According to r2SCAN+rVV10, HgAg2GeTe3S (Cm) has a rigidity modulus of 12 GPa and a Young's modulus of elasticity of 32 GPa.

According to r2SCAN+rVV10, CrAlGeSe5 (Cm) has a largest atomic magnetic moment of 2.91 μ_B, a spontaneous magnetization of 0.00 T and an energy by which FM order is favored over the best competing order of -3 meV per magnetic atom.

At the HSE06 with spin–orbit coupling level, electrons as charge carriers in ZnCdGe2P4 (I-4) shows a thermopower at 900 K for a doping level of 1e+18 cm⁻³ of -624 μV K⁻¹, a thermopower at 900 K for a doping level of 1e+19 cm⁻³ of -428 μV K⁻¹, a thermopower at 900 K for a doping level of 1e+20 cm⁻³ of -252 μV K⁻¹ and a thermopower at 900 K for a doping level of 1e+21 cm⁻³ of -130 μV K⁻¹.

At the r2SCAN level, Y3Si5 on CdSe(0001) shows an interfacial energy per unit area (γ_int) of -1.17 J/m2.

According to r2SCAN, the sodium cobalt sulfide Na2CoS2 (Ibam) (T = 300 K) has a lattice thermal conductivity of 1.7 W/(m K), a lattice thermal conductivity without isotope scattering of 1.7 W/(m K), a phonon thermal conductivity κph in grains of size 100 nm of 1.4 W/(m K), a thermal diffusivity of the lattice of 0.91 mm²/s, a volumetric heat capacity at constant volume of 1.91 MJ/(m³ K) and an anharmonic phonon linewidth as a percentage of phonon frequency (weighted by heat capacity) of 4.4.

At the BLYP level, RbCo2P2 (I4/mmm) shows a lowest q = 0 optical phonon frequency ν_opt (minus sign if imaginary) of 69.18 cm-1.

At the r2SCAN+D3(BJ) level, ZrHfSe2Te2 (Cm) shows a unit-cell edge length a of 6.704 Å, a lattice constant b of 3.876 Å, a c-axis lattice parameter of 12.98 Å, a D_calc of 6.726 g/cm^3, an average distance from each atom to its closest neighbor of 2.746 Å and a mean nearest-neighbour (NN) distance of tellurium for a coordination number of 3 of 2.895 Å.

As measured, CIN (R3m) at ambient pressure has a highest zone-centre phonon of 2172 cm⁻¹ (78 K, Raman). At the PET-MAD-S 1.6+D3(BJ) (machine-learned potential) level, CIN (R3m) (at 4 GPa) (remark: without LO-TO splitting) shows a top zone-centre optical mode of 2166 cm-1.

At the r2SCAN level, Ca3CuRhO6 (C2/c) (at 300 K) shows an a-axis lattice thermal conductivity of a single 100 nm grain of 3.2 W/(m K), a phonon thermal conductivity in the b direction inside one 100 nm grain of 2.1 W/(m K) and an intragranular κ_lat along the c axis (grain size 100 nm) of 3.7 W/(m K).

At the r2SCAN level, the Ba-Ca-Ag compound BaCaAg2 (P4/mmm) shows a 11 component of the elastic stiffness tensor in Voigt notation of 43.4 GPa, a 12 component of the elastic stiffness tensor in Voigt notation of 24.6 GPa, a 13 component of the elastic stiffness tensor in Voigt notation of 21.3 GPa, a 33 component of the elastic stiffness tensor in Voigt notation of 58.2 GPa, a 44 component of the elastic stiffness tensor in Voigt notation of 12.3 GPa and a 66 component of the elastic stiffness tensor in Voigt notation of 21.7 GPa.

At the r2SCAN+rVV10 level, CaGeBr4 (C2/m) shows a hole effective mass at 9° from [10−1] of 0.86 m_e, a mh* along b of 1.0 m_e and a hole effective mass at 28° from the c* axis of 2.8 m_e.

According to HSE06, Li4Cs2SbAs (Pmm2) has a calculated Eg^dir of 1.31 eV, a bandgap calculated with spin–orbit coupling (SOC) of 1.27 eV and a calculated direct band gap with SOC of 1.27 eV.

At the r2SCAN+rVV10 level, the potassium zinc scandium chloride KZnScCl6 (P-31c) shows a K 3p electron count per atom (filled states) of 6.0, an occupied K 3p band centre relative to the VBM of -10.99 eV, a Zn 3d electron count per atom (filled states) of 10, an occupied Zn 3d band centre relative to the VBM of -4.63 eV, a Sc 3d electron count per atom (filled states) of 1.5 and a Cl 3p electron count per atom (filled states) of 5.6.

According to r2SCAN, the Na-Tl compound Na2Tl (C2221) has a CIELAB lightness of 86, an a* coordinate in CIELAB color space of 0.00, a CIELAB yellow-blue coordinate b* of -1 and a C* value in CIELAB color space of 1.

According to r2SCAN and HSE06, the gadolinium yttrium oxide Gd3Y5O12 (P1) (remark: signs depend on the cell's orientation) has a piezoelectric coefficient e31 of 0.01 C/m2, a piezoelectric coefficient e32 of 0.01 C/m2, a piezoelectric coefficient e33 of 0.02 C/m2, a piezoelectric coefficient e34 of 0.01 C/m2, a piezoelectric coefficient e35 of 0.01 C/m2 and a piezoelectric coefficient e36 of 0.00 C/m2.

According to r2SCAN+rVV10, Rb6AlSb3 (P21/m) (at 300 K) has an a-axis lattice thermal conductivity of a single 100 nm grain of 0.31 W/(m K), a phonon thermal conductivity in the b direction inside one 100 nm grain of 0.40 W/(m K) and an intragranular κ_lat along the c axis (grain size 100 nm) of 0.32 W/(m K).

At the HSE06 level, the point defect Cu_Mn in MnSr2Te2F2 (P-4m2) (on 1 of 4 sublattice sites) shows an energy of substitution of 1.8 eV.

At the r2SCAN level, N substituting for O (site 3 of 3) in LiMgInO3 (Imm2) (1 in 15) shows a calculated widest gap in the density of states around EF of 1.355 eV and a calculated E_gap (HOMO-LUMO) of 1.355 eV.

At the r2SCAN+rVV10 level, the (0001) surface of SrC18 (P-62m) (ending in half a plane of Sr over 6 C) shows a mean in-plane tensile surface stress of 1.2 N/m.

According to r2SCAN, the calcium zinc silicide CaZn2Si2 (I4/mmm) has an EFG Vzz (Ca) of 0.93 ×10²¹ V/m², a Ca quadrupolar asymmetry parameter ηQ of 0.00, a Ca NQCC (absolute value) of 0.917 MHz, a frequency of the uppermost Ca NQR line of 0.196 MHz, an EFG Vzz (Zn) of -2.64 ×10²¹ V/m² and a Zn quadrupolar asymmetry parameter ηQ of 0.00.

According to r2SCAN, Sn-119 Mossbauer data on Mn-Co-Sn compound Mn2CoSn (Imm2) has a Sn isomer shift δ (vs. CaSnO3 or SnO2) of 1.45 mm/s, a nuclear quadrupole splitting of Sn of 0.38 mm/s, an EFG Vzz (Sn) of -4.49 ×10²¹ V/m² and a Sn quadrupolar asymmetry parameter ηQ of 0.30.

At the r2SCAN level, the Ba-Pd-Zn compound Ba2PdZn7 (P-4m2) shows an EFG Vzz (Ba) of -2.79 ×10²¹ V/m², a Ba quadrupolar asymmetry parameter ηQ of 0.02, a Ba NQCC (absolute value) of 15.9 MHz, a frequency of the uppermost Ba NQR line of 7.96 MHz, an EFG Vzz (Pd) of 4.71 ×10²¹ V/m² and a Pd quadrupolar asymmetry parameter ηQ of 0.00.

According to HSE06+D3, HfZr2S5Te (P1) (P1 order with 56% unlike pairs) has a calculated band-gap energy of 1.4 eV.

Experimentally, GdCu4In (F-43m) has an ordered moment of 6.9 μB (for Gd, 2 K, hot-neutron powder diffraction). At the r2SCAN level, the Gd-Cu-In compound GdCu4In (F-43m) shows a max. atomic-sphere spin moment ms of 7.07 μ_B.

According to r2SCAN+U, Mg2FeAsO6 (R3) has a CBM effective mass of 4.30 m_e.

According to r2SCAN+rVV10 and r2SCAN, Ca2ZnSbP (P21/m) has a frequency ω of the strongest infrared-active mode of 368 cm-1, an intensity of the strongest IR band of 583 km/mol, an IR intensity summed over all modes of 2177 km/mol and a maximum polar-mode LO frequency ωLO of 401 cm-1.

According to r2SCAN, the Ca-Y-Cu-Ga compound CaY2Cu4Ga2 (C2/m) has a CIELAB lightness of 83, an a* coordinate in CIELAB color space of -2, a CIELAB yellow-blue coordinate b* of 12 and a C* value in CIELAB color space of 13.

According to r2SCAN, CuMgO2 (I41/amd) (at 300 K) has an a-axis lattice thermal conductivity of a single 100 nm grain of 13 W/(m K), a phonon thermal conductivity in the b direction inside one 100 nm grain of 13 W/(m K) and an intragranular κ_lat along the c axis (grain size 100 nm) of 4.7 W/(m K).

At the r2SCAN level, the Mg-Al compound Mg15Al (P-6m2) shows an Al 3p PDOS at EF (states/eV/Al atom) of 0.52.

According to PBEsol, the Zr-Mo-Pd compound Zr4MoPd (P4/mmm) has a lowest q = 0 optical phonon frequency ν_opt (minus sign if imaginary) of 50.87 cm-1.

According to rev-vdW-DF2, a (100) slab of calcium ruthenium rhodium carbide CaRuRhC2 (I-4m2) (7.4 Å thick layer) has a calculated band-gap energy of 0.0 eV.

At the r2SCAN level, the palladium platinum aluminum germanide Pd3PtAl3Ge (R3) shows a CIELAB lightness of 79, an a* coordinate in CIELAB color space of 1, a CIELAB yellow-blue coordinate b* of 6 and a C* value in CIELAB color space of 6.